DFT results

At the r2SCAN level, BiP (P63mc) shows a formation energy per atom of 0.13 eV per atom.
At the SCAN level, TaNbCo₆ (No. 187) shows an average volume per atom of 11.5 Å³ per atom.
According to r2SCAN+rVV10, CoFe3O6 (R3) has a formation energy per atom of -1.60 eV per atom.
At the PBE level, CsRb₂Ag₃Bi₂ (No. 166) shows a D_calc of 5.78 g/cm^3, a formation energy with respect to competing phases of -22 meV atom⁻¹ and a cohesive energy of 2.15 eV per atom.
At the r2SCAN+rVV10 level, Na₂TiBr₆ (No. 162) shows a formation energy per atom of -1.48 eV per atom.
At the PBE level, SrCaPt3O8 (R3m) (-2.4% uniaxial strain along [11-20], other dimensions held) shows a calculated band gap of 0.82 eV.
At the PBE level, La₂PbBr (No. 166) shows a magnetic moment per atom of 0.00 μB per atom.
At the MS2 level, CaPd₂P₂ (No. 139) shows a calculated band gap of 0.00 eV. As measured, CaPd2P2 (I4/mmm) has a band gap of 0 eV (ThCr2Si2 type, a metal, no gap).
At the HSE06 level, chalcopyrite CuInS₂ (No. 122) shows a calculated band gap of 1.22 eV. As measured, it has a band gap of 1.53 eV (bulk).
At the HSE06 level, NaSrCoH₆ (No. 216) shows a calculated band gap of 4.47 eV.
At the vdW-DF-cx level, Hg3TeI (C2/m) shows a D_calc of 8.69 g/cm^3.
At the r2SCAN+rVV10, averaged at 300 K level, Li₂ZnS₂ (No. 115) shows a mean hole effective mass m_h* of 0.85 mₑ.
According to an independent-particle absorption spectrum (r2SCAN+rVV10, shifted to HSE06's gap), Sr(N₃)Cl (No. 11) (gap: HSE06, wavelength: 589, thickness: 500) has a calculated absorption onset offset E_onset − E_g of 0.21 eV, a polarization-dependent absorption edge shift of 0.32 eV, a linear absorption coefficient at a wavelength of 589 nm of 0.00 per μm, a photovoltaic efficiency limit for an absorber thickness of 500 nm of 0.0 %, a 589 nm refractive index of 1.91 and a birefringence at 589 nm of 0.639.
According to LDA, a sheet of MoSTe (R3m) (2 layers) (remark: doubtful: the gap is so narrow that the bands may be crossed or inverted) has a calculated minimum direct band gap of 0.576 eV.
According to r2SCAN+U, Ac₂Ni₂O₅ (No. 55) has a maximum atomic magnetic moment μ_max of 1.57 μB, a net magnetization of 0.00 T and an E(lowest non-FM order) − E(FM) of -94 meV per magnetic atom.
According to r2SCAN, Nb3Ir (Pm-3n) has a lowest optical-branch frequency at the BZ center (negative for an imaginary mode) of 112.2 cm-1, an electron-phonon coupling constant λ of 0.479 and an electron mean free path (EMFP) at 300 K of 5.423 nm.
At the Boltzmann equation in PET-MAD, on a structure that the potential relaxed and DFT didn't level, Rb2PtSe2 (Immm) (temperature: 300) shows an off-diagonal fraction κ_OD/κ_L at 300 K (phonon Boltzmann transport, MLFF) of 3 %, a relative contribution of four-phonon processes to the scattering of heat-carrying modes at 300 K, from the Boltzmann transport equation with a machine-learned potential of 14 % and a phonon mean free path at 50% cumulative lattice thermal conductivity at 300 K (BTE, machine-learning potential) of 12.8 nm.
At the PBE level, Gd₃Mg (No. 139) shows an average volume per atom of 30.5 Å³ per atom.
At the G0W0 from r2SCAN level, MgCd3Se4 (P-43m) (start: r²SCAN) shows a smallest direct energy gap from single-shot GW with r²SCAN orbitals and eigenvalues of 2.44 eV and a lowest direct bandgap relative to the fundamental bandgap (one-shot GW from r2SCAN) of 0.00 eV.
At the r2SCAN level, AcTe2 (P4/nmm) (wavelength: 633, thickness: 10) shows a b* value of -7, a CIE 1976 a,b chroma of 15, a solar absorptivity of a planar surface of 53 %, a light transmittance τ_v of a layer of thickness 10 nm under daylight illumination of 78 %, an energy width of the hyperbolic regime of 1.53 eV and a 633 nm reflectivity contrast between light polarizations of 2 points.
According to PBEsol, Nb₄Al₂CN (No. 164) has an elastic stiffness coefficient c33 of 299.9 GPa, an elastic stiffness coefficient c44 of 143.3 GPa, a ν (Hill average) of 0.267, a polycrystalline longitudinal sound velocity of 6.843 km/s, a polycrystalline transverse sound velocity of 3.858 km/s and an elastic Debye temperature θ_D of 529.3 K.
According to r2SCAN, GaSi₈P (No. 160) has a magnetic moment per atom of 0.00 μB per atom.
At the HSE06 level, YCu2BS4 (I-42m) shows a calculated smallest valence-to-conduction band separation at the same k-point of 0.96 eV.
According to HSE06, Bi₂MoO₆ (No. 42) has a calculated smallest valence-to-conduction band separation at the same k-point of 3.55 eV.
At the PBEsol level, galena (PbS) (Fm-3m) (at 3 GPa) shows a length of lattice vector a of 5.807 angstrom, a D_calc of 8.115 g/cm^3, an average distance from each atom to its closest neighbor of 2.904 angstrom, a minimum first-shell coordination distance d_min of S of 2.904 angstrom, a longest S bond length in the first coordination shell of 2.904 angstrom and a volumetric strain of -4.537 %. In the lab, PbS (galena, Fm-3m) at ambient pressure shows a = 5.936 Å and a density of 7.6 g/cm³.
According to PBEsol, a (100) film of MnP (about 10 Å thick) has a length of lattice vector a of 3.071 angstrom, a length of lattice vector b of 5.796 angstrom, an average distance from each atom to its closest neighbor of 2.252 angstrom and a thickness d from the bottommost to the topmost atom of 9.521 angstrom.
At the r2SCAN level, Cs₃NaAu₄ (No. 217) shows a D_calc of 6.81 g/cm^3, a formation energy with respect to competing phases of 114 meV atom⁻¹ and a cohesive energy of 2.35 eV per atom.
At the LDA level, LiBGeSe₄ (No. 82) shows a conduction-band effective mass of 0.55 mₑ.
At the PBE level, Lu4GaS8 (F-43m) shows a D_calc of 5.35 g/cm^3, a formation energy with respect to competing phases of 141 meV atom⁻¹, a cohesive energy of 4.92 eV per atom and a density of states at the Fermi energy of 0.64 per eV per atom.
According to PET-OMAD, ZrAuAl (No. 216) has a thermal pressure coefficient at 300 K from a machine-learning potential of 2.61 MPa/K.
According to PBEsol, marcasite-type RuAs₂ (at 2 gigapascals) has a lowest optical-branch frequency at the BZ center (negative for an imaginary mode) of 129.8 cm-1, an orientation-averaged phonon thermal conductivity at 300 K of 38.36 W/m-K and a Tr(κ_L)/3 at 300 K with zero isotopic mass variance of 40.93 W/m-K. As measured, RuAs2 (Pnnm) at ambient pressure has a thermal conductivity of 16 W/(m K) (polycrystal, 295 K, laser flash).
According to HSE06, ScAuSi (F-43m) has a calculated band gap of 0.96 eV.